DFT results

ScGa3N4 (Cm), N-on-Ga antisite (NGa), site at 0.5 0 0.49, multiplicity 2, Wyckoff letter a
functional: DFT-HSE06
remark: further charges may be stable
zero-phonon line (ZPL) for electron capture at q = +1: 1.74 eV
Franck–Condon relaxation energy on electron trapping by the +1 charge state: 1.34 eV
⟨ħω⟩ (e⁻ capture, initial q = +1): 32 meV
lower limit on the Huang–Rhys factor for electron capture by a center of charge +1: 41.8
classical NMP barrier (e⁻ capture, initial charge state +1): 0.03 eV

FrNa5As2 (Immm)
functional: r2SCAN+rVV10 shifted to the HSE06 gap
calculated absorption edge offset above Eg: 0.11 eV
direct-transition absorption onset at α = 10 × 10⁴ cm⁻¹: 1.73 eV
direct-transition absorption coefficient α(589 nm): 19 per μm
photovoltaic efficiency limit of a 0.5 μm film from direct optical transitions: 6.3 %

AgGeF6 (P-1)
functional: r2SCAN and HSE06
ε∞: 2.48
ε_ion: 3.48
refractive index (RI): 1.57
double refraction: 0.173
sub-bandgap reflectance: 0.050
αe: 8.16 Å³ per formula unit

Ba4Ta3VO12 (Im-3m)
functional: r2SCAN+U
elastic modulus c11: 312 GPa
elastic modulus c12: 89.0 GPa
elastic modulus c44: 92.4 GPa

Mg3GeN (Pm-3m)
functional: DFT-r2SCAN
Ge local moment: 0.11 Bohr magnetons

NiAs-type SnCu (P6_3/mmc), (10-10) in-plane biaxial strain of +2.4%
functional: DFT-PBEsol
lowest zone-center optical phonon frequency (negative if imaginary): 108.3 1/cm

Ca5Pt4Au (P4/mmm), (110) surface, ending in Ca5Pt4Au over Ca5Pt4Au
functional: DFT-r2SCAN
direction-averaged surface stress (tensile positive): 1.1 N/m

Rh4SbTe3 (P1)
functional: DFT-r2SCAN
calculated band-gap energy: 0.00 eV

K2HfReO6(01-12) slab (R-3m)
functional: r2SCAN+rVV10
surface energy per unit area: 0.78 J/m2

CoCr2GeO6 (R3)
functional: r2SCAN+U
Vzz(Co): 10.3 ×10²¹ V/m²
asymmetry parameter η of the Co EFG tensor: 0.00
Co quadrupolar coupling constant CQ (absolute value): 105 MHz
highest Co NQR frequency: 22.4 MHz
Vzz(Ge): 2.06 ×10²¹ V/m²
asymmetry parameter η of the Ge EFG tensor: 0.00

ZnFeSi2O6 (C2/c)
functional: r2SCAN+U
elastic modulus c46: 3.1 GPa

Y2FeC (Immm), ferromagnetic (001) sheets with alternating magnetization
functional: r2SCAN+SOC
remark: doubtful: it includes the strain energy of another functional's geometry
ΔE relative to the FM-initialized calculation: 59.21 meV per Fe atom

melilite-type Pr2Be2GeO7
functional: DFT-r2SCAN
remark: without LO-TO splitting
ω_max(Γ): 949 1/cm

VWAl (Cmcm)
functional: DFT-r2SCAN
minimum V–Al interatomic distance: 2.64 Å
minimum V–W interatomic distance: 2.65 Å

Sc3C2 (R-3m)
functional: SevenNet-0 (machine-learned potential)
lowest zone-center optical phonon frequency (negative if imaginary): 127.0 1/cm

Cs2HgSn3S8 (P212121)
functional: r2SCAN+rVV10
electron density-of-states effective mass: 0.32 mₑ
electron effective density of states (Nc) at room temperature: 4.5e+18 cm⁻³
splitting between the lowest and second-lowest conduction bands: 0.37 eV
hole effective mass mh*: 6.6 mₑ
valence-band density-of-states effective mass: 5.8 mₑ
hole effective density of states (Nv) at room temperature: 3.5e+20 cm⁻³

NiPd3As8 (R-3)
functional: DFT-r2SCAN
450 nm reflectance: 60 %
550 nm reflectance: 59 %
633 nm reflectance: 57 %
650 nm reflectance: 57 %

CaRh3B2 (P6/mmm), (11-20) surface, ending in CaRhB2 over 2 Rh and, on the other side, ending in 2 Rh over CaRhB2
functional: DFT-r2SCAN
mean surface energy γ: 2.36 J/m2
mean direction-averaged surface stress (tensile positive): 0.1 N/m

lead (111) contact to single-layer platinum diselenide
functional: r2SCAN+rVV10
work of adhesion W_adh for rigid separation: 0.507 J/m2
monolayer–substrate separation: 3.06 Å
WF of the contact: 3.91 eV

In2TeO6 (P321), O-site vacancy (VO), 6g site at (0.13, 0.59, 0.27)
functional: r2SCAN with HSE06 band edges
remark: further charges may be stable
FWHM at room temperature of the luminescence from hole capture by a centre of charge +1: 0.64 eV

CaPt3AuB (P6/mmm)
functional: DFT-r2SCAN
imaginary part of the interband dielectric function at 0.5 eV: 22
imaginary part of the interband dielectric function at 0.75 eV: 29
imaginary part of the interband dielectric function at 1 eV: 33
imaginary part of the interband dielectric function at 1.25 eV: 38
imaginary part of the interband dielectric function at 1.5 eV: 30
imaginary part of the interband dielectric function at 2 eV: 19

MgGeN2 (R-3m)
functional: vdW-DF2
reciprocal of the direction-averaged inverse hole effective mass: 1.097 mₑ

BiTeO4 (C2), Cl-for-O substitution (ClO), Wyckoff 4c, x = 0.1, y = 0.3, z = 0.36, in the chemical potential limit that most favors the defect
functional: r2SCAN with HSE06 band edges
defect formation energy of the +1 charge state for EF at the valence band edge: -0.22 eV
defect formation energy of the 0 charge state for EF at the valence band edge: 2.73 eV
defect formation energy of the -1 charge state for EF at the valence band edge: 4.76 eV

IrPd3In4 (P4/mmm)
functional: DFT-r2SCAN
lightness in the CIE L*a*b* color space: 73
CIELAB a* (+ red, − green): 2
CIE b*: 3
C*ab: 4

C8H13NO5S (Cmc2_1)
functional: DFT-HSE06
calculated minimum direct band gap: 4.96 eV
calculated Eg (with SOC): 4.88 eV

Zr4ZnGa3 (Pmm2)
functional: linear response in r2SCAN
total EPC strength: 0.41

K2AgP (Cmcm)
functional: r2SCAN+SOC
remark: The undoped crystal's own electrons and holes change the coefficient by 10 μV/K or more up to 10¹⁸ per cm³ at 900 K, and the second set's often at heavier doping and lower temperature too. Those values hang on the gap, and on giving electrons and holes the same relaxation time. r2SCAN usually makes a gap too narrow. HSE06 gives these bands a gap of 1.83 eV
undoped electrical conductivity over relaxation time at 900 K: 0.0015 ×10¹⁸ per Ω m s

Ta2Nb5, (0001)-oriented slab, t_film ≈ 13 Å, surface ∥ parent {111}_cubic, outermost Ta → Mo
functional: HISS
calculated band-gap energy: 0.00 eV

DyMoC2 (Pnma)
functional: DFT-r2SCAN
lightness in the CIE L*a*b* color space: 75
CIELAB a* (+ red, − green): 2
CIE b*: 1
C*ab: 3

YCuOSe (P4/nmm)
functional: r2SCAN+SOC
a-axis electrical conductivity per relaxation time σ/τ of the undoped material at 900 K: 0.00018 ×10¹⁸ per Ω m s
c-axis electrical conductivity per relaxation time σ/τ of the undoped material at 900 K: 7.8e-05 ×10¹⁸ per Ω m s

monoclinic Ba2TiO4
functional: vdW-DF3-opt2
volume: 17.6 A^3/atom
measured: volume = 17.65 Å³/atom (diffraction)

Rb2ZnBr4 (P2_1/c)
functional: r2SCAN+rVV10
distance to the convex hull: 0.0 meV atom⁻¹
cohesive energy of the solid: 2.95 eV per atom
ρ: 3.89 g/cm^3